Within LDA, Hf$_{2}$WPt (space group P4/mmm) is found to have an E$_{f}$ of -0.55 eV/atom.

PtSnS (space group Pca21) was studied in r2SCAN, where its E$_{f}$ equals -0.66 eV/atom.

Within r2SCAN+U, Rb2KPu3O12 (space group R-3m) is found to have an E$_{f}$ of -2.31 eV/atom.

Within r2SCAN, VO (space group Pm$\bar{3}$m) is found to have an E$_{f}$ of -2.20 eV/atom. Experimentally, VO (face-centred cubic, Fm-3m) has a formation enthalpy of -431.8 kJ/mol (298 K).

Within r2SCAN+rVV10, LaY$_{4}$Te$_{6}$ (space group Cmcm) is found to have an E$_{f}$ of -1.68 eV/atom.

Within r2SCAN+U, SrCa7Mn7TiO21 (space group P1) is found to have an E$_{f}$ of -2.65 eV/atom.

Within r2SCAN+rVV10, Y$_{8}$C$_{3}$S (space group R$\bar{3}$m) is found to have an E$_{f}$ of -0.69 eV/atom.

Within HSE06, MgHg$_{4}$SSe$_{4}$ (space group R3m) is found to have an E$_{f}$ of -0.52 eV/atom.

Sc$_{4}$AsSe$_{4}$ (space group I4/m) was studied in r2SCAN, where its E$_{f}$ equals -1.81 eV/atom.

Within r2SCAN, Ca$_{2}$Pt$_{2}$Sb (space group C2/c) is found to have an E$_{f}$ of -1.07 eV/atom.

Ga3Al5N7Sb (space group P3m1) was studied in vdW-DF2, where its E$_{f}$ equals -0.92 eV/atom.

Within r2SCAN+U, Na$_{3}$Cu$_{2}$SbO$_{6}$ (space group C2/m) is found to have an E$_{f}$ of -1.54 eV/atom.

YGaN$_{2}$ (space group P3m1) was studied in HSE06, where its E$_{f}$ equals -0.93 eV/atom.

low-temperature Li$_{3}$AsO$_{4}$ was studied in HSE06, where its E$_{f}$ equals -2.00 eV/atom. Experiment gives Li3AsO4 (Pmn21) a formation enthalpy of -1702 kJ/mol (298 K, Barin's thermochemical tables).

Within PBEsol, Ba$_{5}$Rh$_{2}$Pd$_{2}$Ge$_{4}$H$_{5}$F (space group I$\bar{4}$m2) is found to have an E$_{f}$ of -0.88 eV/atom.

Within r2SCAN, Nb3Sb (space group Pm-3n) is found to have an E$_{f}$ of -0.36 eV/atom.

Within r2SCAN+rVV10, Mo$_{2}$RhCo (space group P4/mmm) is found to have an E$_{f}$ of 0.00 eV/atom.

Tl(HF)$_{2}$(AsF$_{6}$) (space group C2/m) was studied in r2SCAN, where its E$_{f}$ equals -2.08 eV/atom.

TiPd2O6 (space group P-31m) was studied in vdW-DF, where its E$_{f}$ equals -1.40 eV/atom.

Nb$_{3}$P$_{6}$TeO$_{24}$ (space group R3) was studied in r2SCAN, where its E$_{f}$ equals -2.41 eV/atom.

Within WC, Rb$_{4}$HgSb$_{2}$ (space group R$\bar{3}$m) (remark: doubtful: it includes the strain energy of another functional's geometry) is found to have an E$_{f}$ of -0.43 eV/atom.

In4GaSb5 (space group I-4) was studied in r2SCAN+SOC (remark: doubtful: it includes the strain energy of another functional's geometry), where its E$_{f}$ equals -0.24 eV/atom.

WAg3 (space group Pmmm) was studied in HSE06, where its E$_{f}$ equals 0.70 eV/atom.

Within PBEsol, Sc2TeSe (space group P-6m2) is found to have an E$_{f}$ of -1.43 eV/atom.